Computed values

Measurements on LaSi (Pnma) find a band gap of 0 eV (a metal, no gap). We ran hybrid DFT (HSE06) on FeB-type LaSi (Pnma) and found that its calculated electronic band gap is 0.00 eV.
We ran DFT (r2SCAN) on Y₃RuIr₂ (P3̄m1, trigonal) and found that its Re εr at 633 nm wavelength is -6.4 and its ε″(633 nm) is 9.3.
We ran BEEF-vdW on Y₂Sc₂GeBiTe₂ (P2/m, monoclinic) and found that its formation energy per atom is -1.00 eV/atom.
Experimentally, Si3N4 (P63/m) has an electronic permittivity of 4 and a refractive index of 2.02 (β, single crystal, at 589 nm, in the basal plane, immersion). We ran DFT (r2SCAN) on beta-Si3N4 (P63/m) and found that its high-frequency dielectric constant ε∞ is 4.00, its vibrational part of the static dielectric constant is 3.70, its refractive index (RI) is 2.00, its birefringence Δn is 0.021, its below-gap reflectance is 0.111 and its αe is 8.69 Å³ per formula unit.
We ran r2SCAN+rVV10 with HSE06 band edges on the Cu(110)/1L SnS₂ contact (remark: the sheet didn't stay whole; this method failed a lab check: a barrier's change between two contacts, against spectra) and found that its n-type Schottky barrier height is 0.538 eV and its p-type Schottky barrier height is 1.926 eV.
When Ba2TiTaO6 (Immm) is calculated with r2SCAN+U, the ΔE_hull is 0.0 meV/atom, the density is 7.34 g cm⁻³ and the ΔEf with SOC is -3.393 eV/atom.
We ran DFT (r2SCAN) on Ba3BiRh2O9 (P-3m1) and found that its ρλ along the worst axis is 152 ×10⁻¹⁶ Ω m² and its current spin polarization is -97 %.
When a fluorine substitutional on sulfur (F_S) in SrCuScS₃ (Cmcm, orthorhombic) (at (0, 0.37, 0.56), Wyckoff 8f) is calculated with hybrid DFT (HSE06), the donor level (+1/0) above Ev is 1.85 eV and the donor ionization energy (+1/0) is 0.04 eV.
Experiment gives NbNi3 (Pmmn) a formation enthalpy of -130 kJ/mol (by calorimetry). When D0a NbNi₃ is calculated with r2SCAN+rVV10, the formation energy per atom is -0.29 eV/atom.
When Fm-3m Th(111) on Pn-3m Cu2O(111) is calculated with r2SCAN+rVV10, the shortest nearest-neighbor distance across the interface is 2.23 Å and the interface dipole (ID) is -0.54 eV.
When NaBaBi (P-62m) is calculated with r2SCAN+rVV10, the calculated electronic band gap is 0.88 eV.
We ran DFT (PBEsol) on Mg₃Zn₃Se₄O₂ (R32, rhombohedral) and found that its volume per atom is 19.4 A^3/atom.
As measured, Ca2GeO4 (γ, olivine type, Pnma) has a density of 3.53 g/cm³. When Ca₂GeO₄ (calcium orthogermanate) (Fddd, orthorhombic) is calculated with DFT (r2SCAN), the ΔE_hull is 26 meV/atom, the cohesive energy Ec is 5.55 eV/atom and the density is 3.69 g cm⁻³.
When antiperovskite Sc3InC (Pm-3m) is calculated with DFT (r2SCAN), the mean Bader charge on scandium atoms is 1.55 e, the mean Bader charge on indium atoms is -2.28 e and the mean Bader charge on carbon atoms is -2.38 e.
When a-(HfO₂)₀.₇₅(SiO₂)₀.₁₃(GeO₂)₀.₁₂ is calculated with r2SCAN+rVV10 (remark: a learned potential made the glass), the harmonic heat capacity at 500 K is 0.367 J/g·K and the harmonic heat capacity at 600 K is 0.381 J/g·K.
When MgSe₂O₅ (magnesium diselenite) (Pbcn, orthorhombic) is calculated with r2SCAN shifted to the HSE06 gap, the refractive index along the a axis at 589 nm is 1.93, the index of refraction for b-polarized light (589 nm) is 1.99 and the n (E ∥ c, λ = 589 nm) is 1.91.
We ran r2SCAN shifted to the HSE06 gap on K₄BaSi₃O₉ (Ama2, orthorhombic) and found that its direct optical absorption onset E_onset at 1 μm⁻¹ is 6.66 eV, its calculated absorption edge offset above Eg is 0.62 eV, its direct optical absorption onset E_onset at 10 μm⁻¹ is 7.74 eV, its α_dir(589 nm) is 0.00 per μm and its ideal solar cell efficiency for a 0.5 μm thick absorber with direct absorption only is 0.0 %.
When Si on Al's site in SrAl2Se4 (Cccm) is calculated with r2SCAN+rVV10 with HSE06 band edges (remark: further charges may be stable), the donor level (+1/0) above Ev is 2.83 eV, the donor ionization energy (+1/0) is 1.27 eV, the acceptor ionization energy (0/−1) is 2.89 eV, the acceptor level (0/−1) below Ec is 1.21 eV, the transition level (−1/−3) above Ev is 3.76 eV and the transition level (−1/−3) below Ec is 0.34 eV.
We ran hybrid DFT (HSE06) on SnF₄ (tin(IV) fluoride) (Ccce, orthorhombic) and found that its calculated electronic band gap is 5.52 eV.
We ran DFT (r2SCAN) on YGe₂ (Cmcm, orthorhombic) and found that its 11 component of the elastic stiffness tensor in Voigt notation is 138 GPa, its 12 component of the elastic stiffness tensor in Voigt notation is 61.9 GPa, its 13 component of the elastic stiffness tensor in Voigt notation is 47.5 GPa, its 22 component of the elastic stiffness tensor in Voigt notation is 95.7 GPa, its 23 component of the elastic stiffness tensor in Voigt notation is 51.2 GPa and its 33 component of the elastic stiffness tensor in Voigt notation is 169 GPa.
When SrRhSn (C2/m, monoclinic) is calculated with DFT (r2SCAN), the number of electrons in occupied 4d states per Rh atom is 8.7, the occupied Rh 4d band center relative to the Fermi level is -2.00 eV, the number of electrons in occupied 5s states per Sn atom is 1.6, the occupied Sn 5s band center relative to the Fermi level is -7.37 eV, the number of electrons in occupied 5p states per Sn atom is 3.1 and the occupied Sn 5p band center relative to the Fermi level is -2.29 eV.
We ran DFT (r2SCAN) on Gd₄Al₄O₁₁ (Pm, monoclinic) (at a temperature of 300 K) and found that its lattice contribution to the thermal conductivity parallel to a is 8.1 W/mK, its b-axis lattice thermal conductivity is 7.0 W/mK and its lattice thermal conductivity along the c axis is 6.6 W/mK.
We ran hybrid DFT (HSE06) on PtNi₃Al₄ (Cmmm, orthorhombic) and found that its DOS within ~0.2 eV of EF is 0.281 states/eV per atom, its Voigt–Reuss–Hill shear modulus is 50.40 GPa, its Hill-averaged Young's modulus is 138.1 GPa, its Poisson's ratio νH in the Hill approximation is 0.370, its isotropic aggregate VP is 5.527 km s⁻¹ and its transverse wave speed cT in a polycrystalline solid is 2.510 km s⁻¹.
We ran DD-RSH-CAM on the nitrogen vacancy (V_N) in MgCN₂ (magnesium cyanamide) (P6₃/mmc, hexagonal) and found that its triple acceptor level (−2/−3) above Ev is 6.15 eV and its triple acceptor level (−2/−3) below Ec is 0.46 eV.